First-principles data

Y5AlSi6O21 (space group C2)
functional: a learned potential, harmonic, on a structure that the potential relaxed and DFT didn't
upper-to-lower edge frequency ratio of the lowest phonon band gap (machine-learning potential, 1 if no gap): 1.21
zero-point vibrational energy (ZPVE) from a machine-learning interatomic potential: 87.8 meV atom⁻¹
vibrational entropy at 298 K by a learned potential: 515 J/(mol K)

LaNiAs2 (space group Cmcm)
functional: DFT (r2SCAN)
energy above the hull (EAH): 56 meV atom⁻¹
cohesive energy: 4.59 eV per atom
total density of states (TDOS) at EF: 0.45 per eV per atom
band value of the electronic specific heat coefficient: 4.24 mJ/(mol K²)
crystallographic density Dx: 7.31 g/cm^3

La3FeO7 (space group Cmcm)
functional: r²SCAN+U
energy above the hull (EAH): 99 meV atom⁻¹
total density of states (TDOS) at EF: 0.21 per eV per atom
band value of the electronic specific heat coefficient: 5.5 mJ/(mol K²)
crystallographic density Dx: 6.28 g/cm^3

ZrNb2ReS8 (space group P3m1)
functional: PBEsol+DMFT
Sommerfeld coefficient γ: 19.88 mJ/(mol K²)

Ti2WMoS2Se6 (space group Pmm2), under biaxial strain of +1% in the (010) plane
functional: PBEsol+DMFT
Sommerfeld coefficient γ: 17.70 mJ/(mol K²)

ScOsGe2 (space group Pbam)
functional: DFT (r2SCAN)
energy above the hull (EAH): 0.0 meV atom⁻¹
cohesive energy: 5.53 eV per atom
total density of states (TDOS) at EF: 0.36 per eV per atom
band value of the electronic specific heat coefficient: 3.40 mJ/(mol K²)
crystallographic density Dx: 9.63 g/cm^3
formation energy with SOC: -0.547 eV per atom

BaIrInSn (space group R3m)
functional: DFT (r2SCAN)
energy above the hull (EAH): 90 meV atom⁻¹
cohesive energy: 4.17 eV per atom
total density of states (TDOS) at EF: 0.57 per eV per atom
band value of the electronic specific heat coefficient: 5.36 mJ/(mol K²)
crystallographic density Dx: 8.24 g/cm^3
formation energy with SOC: -0.462 eV per atom

Sr2Zn3Sn (space group Fmmm)
functional: DFT (r2SCAN)
energy above the hull (EAH): 63 meV atom⁻¹
cohesive energy: 2.29 eV per atom
total density of states (TDOS) at EF: 0.52 per eV per atom
band value of the electronic specific heat coefficient: 7.44 mJ/(mol K²)
crystallographic density Dx: 5.14 g/cm^3
formation energy with SOC: -0.411 eV per atom

zinc tin antimonide (ZnSnSb2) (space group I-42d)
functional: r²SCAN+rVV10
CV at 50 K: 42.0 J/(mol K)
CV at 100 K: 73.6 J/(mol K)
CV at 200 K: 91.6 J/(mol K)
CV at 298 K: 96.0 J/(mol K)
CV at 600 K: 98.8 J/(mol K)
CV at 1000 K: 99.6 J/(mol K)

delta-GaSe (space group P63mc)
functional: r²SCAN+rVV10
CV at 50 K: 16.2 J/(mol K)
CV at 100 K: 31.8 J/(mol K)
CV at 200 K: 43.6 J/(mol K)
CV at 298 K: 46.8 J/(mol K)
CV at 600 K: 49.2 J/(mol K)
CV at 1000 K: 49.6 J/(mol K)
experimental value: GaSe (P-6m2): heat capacity = 47.9 J/(mol K) (calorimetry 60-300 K)

BaNi2Si (space group Pmmn)
functional: PBEsol+DMFT
Sommerfeld coefficient γ: 4.944 mJ/(mol K²)

YbCrMnP2 (space group I-4m2)
functional: DFT (r2SCAN)
energy above the hull (EAH): 10 meV atom⁻¹
cohesive energy: 3.98 eV per atom
total density of states (TDOS) at EF: 0.66 per eV per atom
band value of the electronic specific heat coefficient: 7.80 mJ/(mol K²)
crystallographic density Dx: 6.83 g/cm^3
formation energy with SOC: -0.877 eV per atom